| Compound | Space group | experiment | Method | Result |
|---|---|---|---|---|
| Ga1 Ge1 H1 Sr1 | P3m1, trigonal | - | PET-OMAD-S (machine-learned potential) | S(298.15 K) 118.88 J/(mol K) |
| Al1 As3 K2 Zn2 | P3m1, trigonal | - | r2SCAN, harmonic, at constant volume | r²SCAN-calculated harmonic lattice heat capacity C$_v$ at 298 K 188.8 J/(mol K) |
| AlB2-type yttrium diboride (YB2) | - | linear thermal expansion coefficient = 8.5 10⁻⁶/K (AlB2 type, along c, 293 to 873 K), linear thermal expansion coefficient = 9.4 10⁻⁶/K (in the basal plane, 300 to 900 K), linear thermal expansion coefficient = 8.5 10⁻⁶/K (along c, 300 to 900 K) | PET-OMAD-S (machine-learned potential) | lowest optical phonon frequency at Γ (imaginary shown as negative) 349.3 1/cm; direction-averaged CLTE at 300 K 7.388 10⁻⁶/K; basal-plane linear expansion coefficient α$_⊥$ at 300 K 7.933 10⁻⁶/K; CTE ∥ c at 300 K 6.296 10⁻⁶/K; heat-capacity-weighted average of the mode Grüneisen parameters at 300 K 1.347; C$_p$ at 300 K 54.57 J/(mol K) |
| Ir1 Y3 | Pnma, orthorhombic | - | PBEsol, quasi-harmonic to first order, at constant pressure, with the electrons' part, if any | isobaric heat capacity C$_p$ at 300 K (PBEsol) 101.2 J/(mol K) |